Simulation summary

* NbSiSb in P4/nmm: r²SCAN formation energy from the elements -0.46 eV per atom
* Pb₃ZnSSe₃ in Amm2: LDA (remark: doubtful: the gap is so narrow that the bands may be inverted) conduction-band effective mass 0.14 m0
* MgRhAl3 in Pnma: r²SCAN Drude plasma frequency 4.42 eV, rms electron group velocity at EF 6.24 ×10⁵ m/s, ρ0 × λ 16.7 ×10⁻¹⁶ Ω m², smallest intraband plasma frequency 3.42 eV, max. plasma freq. 5.91 eV, ρ0λ along the best axis 9.56 ×10⁻¹⁶ Ω m²
* Ni₂TaGa in P6₃/mmc: r²SCAN (remark: metallic, and in good metals electrons carry most of the heat) bulk/shear modulus ratio 2.19, vl 5.46 km/s, transverse acoustic velocity 2.91 km/s, average elastic wave velocity vm 3.25 km/s, T_Debye 409 K, glass limit of κ_lat 1.1 W/m-K
* BaSi2O5 in Pnma, N on O's site, site 4c at 0.34 0.25 0.04, in the growth that favours it most: r2SCAN with HSE06 band edges (remark: further charges may be stable) formation energy in the 0 charge state with the Fermi level at the valence band maximum 2.52 eV, formation energy in the -1 charge state with the Fermi level at the valence band maximum 5.11 eV
* YZr₄O₉ in P1, (2 0 3) facet, terminated by Zr₂O₄ over YZrO₃, from the bulk band edges: r²SCAN conduction band minimum below the vacuum level 2.24 eV
* Ba2PdSn in R3m: r2SCAN+rVV10 DOS at EF with SOC 0.56 per eV per atom
* MgF₂ (110) [P4₂/mnm] on KNO₃ (112̄0) [R3m]: r2SCAN+rVV10 work of separation W_sep 0.804 J/m², shortest interatomic distance across the interface 2.13 angstrom, interface dipole potential 1.66 eV
* monoclinic HfO2 in P21/c, N on O's site next to Sr on Hf's site: r²SCAN (remark: N_O–Sr_Hf(0) has rearranged away from the named sites; the host may rearrange around N_O–Sr_Hf(0)) pairing energy ((N_O–Sr_Hf)⁰ from N_O²⁺ + Sr_Hf²⁻, positive if bound) 1.61 eV
* C₁₂H₁₆FNO₄ in P1̄: r2SCAN+SOC valence-band spin splitting Δv 0.00 meV, spin-splitting coefficient αVB 0.00 eV Å, spin splitting of the conduction band 0.00 meV, conduction band spin splitting parameter αc 0.00 eV Å
* WPtCd in P4/nmm: r²SCAN lowest zone-centre optic mode frequency (negative when imaginary) 25.19 cm^-1
* Ca3HfZr2N6 in C2/m: r²SCAN Ca rms displacement from equilibrium along a, ⟨u_a²⟩^(1/2), at 298 K 0.065 angstrom, root-mean-square displacement of calcium atoms along b at 298 K 0.065 angstrom, root-mean-square displacement of calcium along the c axis at 298 K 0.064 angstrom, Hf rms displacement from equilibrium along a, ⟨u_a²⟩^(1/2), at 298 K 0.057 angstrom, root-mean-square displacement of hafnium atoms along b at 298 K 0.059 angstrom, root-mean-square displacement of hafnium along the c axis at 298 K 0.058 angstrom
* Mg₃In₂S₆ in R3, temperature: 300 K: r2SCAN+rVV10 lattice thermal conductivity κL 4.0 W/m-K, lattice thermal conductivity κ_pure of isotopically pure material 4.0 W/m-K, lattice thermal conductivity of a polycrystal with 100 nm grains 2.3 W/m-K, phonon thermal diffusivity Dph 2.7 mm²/s, isochoric heat capacity per unit volume 1.51 MJ/(m³ K), mode-heat-capacity-weighted average anharmonic linewidth as a percentage of frequency 1.4
* Tl2Po5 in C2/m: r2SCAN+rVV10 real part of the dielectric function at 633 nm -0.59, imaginary part of the relative permittivity at 633 nm 23
* Cd₂MnI₆ in P3̄1m: MS2 maximum local spin moment 4.479 μ_B
* FeRh6Cu in P4/mmm: r²SCAN CIELAB lightness L* 90, a* (CIELAB colour) 0.00, b* 3, CIELAB chroma C* 3
* RbTe₂O₆ in C2/m: r²SCAN mass density 5.37 g cm⁻³, ΔE vs. competing phases -17 meV/atom, crystal binding energy relative to isolated atoms 3.75 eV per atom
* CsSrAlI6 in P312: GGA-PBEsol bulk elastic modulus 9 GPa
* La2ScHfP4 in P2/m: r²SCAN DOS at EF with SOC 0.22 per eV per atom, cohesive energy including spin-orbit coupling 5.57 eV per atom
* Ga₂Se₃S₂ in Cm: LDA formation energy from the elements -0.38 eV per atom
* Mo₃MnGa₂C₂ in P3m1, (101̄0) facet, terminated by Ga (out of Mo₂Ga) over MoMn (out of MoMnGa) and 2 C: r²SCAN E_vac − EF 4.27 eV
* PbAs₂O₆ in P6₃/mcm: r²SCAN formation energy from the elements -1.39 eV per atom
* HoErO₂Se in P2₁/m: r²SCAN 5d-projected electron count per Ho site in the occupied bands 1.4, DOS-weighted average of E − E_VBM over occupied Ho 5d states -3.36 eV, 5d-projected electron count per Er site in the occupied bands 1.4, DOS-weighted average of E − E_VBM over occupied Er 5d states -3.29 eV, 2p-projected electron count per O site in the occupied bands 4.9, DOS-weighted average of E − E_VBM over occupied O 2p states -3.20 eV
* indium (In) in Cmce: r²SCAN Vzz(In) -6.74 ×10²¹ V/m², EFG asymmetry parameter η at the In site 0.13, abs(CQ) for In 126 MHz, highest nuclear quadrupole resonance frequency of indium 20.9 MHz [experiment: In (I4/mmm): quadrupole coupling = 45.24 MHz (for In, for ¹¹⁵In, at 4.2 K, by nuclear quadrupole resonance, on a polycrystal)]